First-principles data

Fe0.5Co1.5B [I4/mcm], random solid solution / DFT (r2SCAN) / E_f -0.20 eV per atom
CaTb3Y12N16 [R3m] / DFT (r2SCAN) / E_f -1.87 eV per atom
CuZn(SeO3)2 [P21/c] / DFT (r2SCAN) / energy above the convex hull 41 meV atom⁻¹ / E_coh 3.70 eV per atom / D_calc 5.44 g/cm³
C15H15N3O2 [P-1], at 1 GPa / rVV10 / a 8.026 angstrom / unit cell dimension b 8.144 angstrom / c-axis length 10.79 angstrom / D_calc 1.500 g/cm³ / ⟨d_NN⟩ 1.148 angstrom / minimum first-shell coordination distance d_min of H 1.033 angstrom [experiment: C15H15N3O2 (P-1): a = 8.237, b = 8.499, c = 11.211 Å (single crystal, 130 K, single-crystal diffraction, on the paper's own axes)]
BaZr4(AsO4)6 [R-3] / DFT (r2SCAN) / bulk modulus K 48 GPa
(11-20)-oriented SrNiH6 surface [R-3m], t_film = 7.0 Å / hybrid DFT (HSE06) / computed energy band gap 2.91 eV
Zr5Ir2 [C2/c] / DFT (r2SCAN) / CIE L* 78 / CIELAB a* (+ red, − green) 0.00 / CIELAB yellow-blue coordinate b* 6 / CIELAB chroma C* 6
orthorhombic Y2TiO5, Ti-site Nb / hybrid DFT (HSE06) / trap level E_t − E_v (+/0) 4.12 eV / trap depth E_c − E_t (+/0) 1.07 eV / trap level E_t − E_v (0/-) 5.07 eV / trap depth E_c − E_t (0/-) 0.12 eV